formula & symmetry & case & experiment & method & remark & result \\
\hline
barium platinum boride (Ba₃Pt₇B₂) & R3̄m & - & - & r²SCAN & - & Ba 5d partial density of states at the Fermi level per eV per Ba atom 0.19; Pt 5d partial density of states at the Fermi level per eV per Pt atom 0.14; B 2p partial density of states at the Fermi level per eV per B atom 0.21 \\
(101̄1)-oriented GeSi₇C₈ surface & P6₃mc & - & - & r²SCAN & may be polar & surface energy γ 3.24 J m-2 \\
rubidium calcium fluoride (Rb₃Ca₂F₇) & I4/mmm & - & - & r²SCAN & - & effective mass of electrons 0.57 m_0 \\
sodium lithium zinc sulfide (Na₂Li₂Zn₃S₅) & R3m & - & - & r²SCAN & - & ΔE_f -1.20 eV per atom \\
Cu(IO3)2 & P21 & - & - & r2SCAN and HSE06 & - & highest electromechanical coupling k² in the thickness-shear mode 30.7 %; maximum effective transverse piezoelectric coefficient e_31,f 0.42 C/m2; maximum thin-film energy harvesting figure of merit 1.8 GPa \\
Ir2In2B & Immm & at 1.5 GPa & - & HSE & - & lowest zone-center optical phonon frequency (negative if imaginary) 82.91 cm⁻¹ \\
intermetallic TiNi₆Ga & P4/mmm & - & - & r²SCAN & - & hyperbolic spectral bandwidth Δ(ħω) 0.00 eV; mean interband ε″ (800–2500 nm) 47 \\
amorphous hafnium aluminum zirconium oxide (Al/(Hf+Al+Zr) = 0.17, Zr/(Hf+Al+Zr) = 0.11) & - & - & - & r²SCAN & a learned potential made the glass & ε_s 18.981 \\
intermetallic Mg₈RhPd₂ & Immm & - & - & r²SCAN & - & hyperbolic spectral bandwidth Δ(ħω) 0.00 eV; mean interband ε″ (800–2500 nm) 33 \\
α-ZrNCl & - & - & ZrNCl (R-3m): volume = 17.29 Å³/atom (diffraction) & r²SCAN & - & atomic volume 20.6 Å³ per atom \\
UI₃Cl & C2/m & - & - & r2SCAN+rVV10 & - & mean Bader charge on uranium atoms 2.07 e; mean Bader charge on iodine atoms -0.50 e; mean Bader charge on chlorine atoms -0.57 e \\
cubic CsPbBr3 & Pm-3m & - & - & HSE & - & effective mass of electrons 0.22 m_0 \\
intermetallic V₃CrMn & C2/c & Cu dopant on a Mn site, site fraction 1/6 & - & GGA-PBEsol & - & substitution energy E_sub 1.39 eV \\
strontium zinc silicide (SrZnSi) & P6₃/mmc & n-type conduction & - & r2SCAN with spin–orbit coupling & The undoped crystal's own electrons and holes change the coefficient by 10 μV/K or more up to 10²¹ per cm³ at 300 K, up to 10²¹ at 600 K and up to 10²¹ at 900 K, and the second set's often at heavier doping and lower temperature too. Those values hang on the overlap, and on giving electrons and holes the same relaxation time. r2SCAN can close a real gap. HSE06 gives these bands no gap & Seebeck coefficient (1e+18 cm⁻³ doping, 600 K) -11 μV K⁻¹; Seebeck coefficient (1e+19 cm⁻³ doping, 600 K) -11 μV K⁻¹; Seebeck coefficient (1e+20 cm⁻³ doping, 600 K) -13 μV K⁻¹; Seebeck coefficient (1e+21 cm⁻³ doping, 600 K) -25 μV K⁻¹ \\
beryllium cadmium tin phosphide (BeCdSn₂P₄) & I4̄ & p-type conduction & - & HSE06 with spin–orbit coupling & - & Seebeck coefficient (1e+18 cm⁻³ doping, 300 K) 452 μV K⁻¹; Seebeck coefficient (1e+19 cm⁻³ doping, 300 K) 266 μV K⁻¹; Seebeck coefficient (1e+20 cm⁻³ doping, 300 K) 119 μV K⁻¹; Seebeck coefficient (1e+21 cm⁻³ doping, 300 K) 46 μV K⁻¹ \\
intermetallic HfIr₂Al₃ & Pmc2₁ & - & - & r²SCAN & - & Hf 5d partial density of states at the Fermi level per eV per Hf atom 0.51; Ir 5d partial density of states at the Fermi level per eV per Ir atom 0.24; Al 3p partial density of states at the Fermi level per eV per Al atom 0.24 \\
cesium rubidium hydride (CsRbH₂) & P4/mmm & - & - & r2SCAN with spin–orbit coupling & - & E_g (r2SCAN+SOC) 2.45 eV \\
Fm-3m Cu(111) on P21/c Mg3P2O8(011) & - & - & - & r2SCAN+rVV10 with HSE06 band edges & this method failed a lab check: a barrier's change between two metals on one substrate & Schottky barrier to the conduction band 2.90 eV; Schottky barrier to the valence band 4.34 eV \\
calcium lead manganese chloride (CaPbMnCl₆) & P3̄1c & - & - & r2SCAN+U+rVV10 & - & Ca c-axis RMS displacement at 298 K 0.161 Å; r.m.s. amplitude of thermal vibration of Ca transverse to the c-axis at T = 298 K 0.126 Å; Pb c-axis RMS displacement at 298 K 0.126 Å; r.m.s. amplitude of thermal vibration of Pb transverse to the c-axis at T = 298 K 0.134 Å; Mn c-axis RMS displacement at 298 K 0.153 Å; r.m.s. amplitude of thermal vibration of Mn transverse to the c-axis at T = 298 K 0.128 Å \\
Tl2Sc2UTe6 & C2/m & - & - & r2SCAN+rVV10 & - & mean atoms-in-molecules (AIM) basin volume for Tl 32.2 Å³; mean atoms-in-molecules (AIM) basin volume for Sc 12.0 Å³; mean atoms-in-molecules (AIM) basin volume for U 22.6 Å³; mean atoms-in-molecules (AIM) basin volume for Te 43.8 Å³ \\
AlVO4 & P-1 & Al vacancy, site 2i at 0.46 0.38 0.71 & - & r2SCAN with HSE06 band edges & further charges may be stable & N_unpaired (q = +2) 1; N_unpaired (q = +1) 2; N_unpaired (q = 0) 1; N_unpaired (q = -1) 0.00; N_unpaired (q = -2) 1; N_unpaired (q = -3) 0.00 \\
Ag5Au2Sn & Pbam & - & - & r²SCAN & - & Fermi-level density of states g(E_F) in the presence of SOC 0.29 per eV per atom \\
intermetallic V₃Mo₄ & R3̄ & - & - & r²SCAN & - & ρ × λ (worst axis) 7.68 ×10⁻¹⁶ Ω m² \\
V₇(PO₄)₆ & P1̄ & - & - & HSE & - & size of the largest magnetic moment inside any vanadium atomic sphere 2.27 Bohr magnetons \\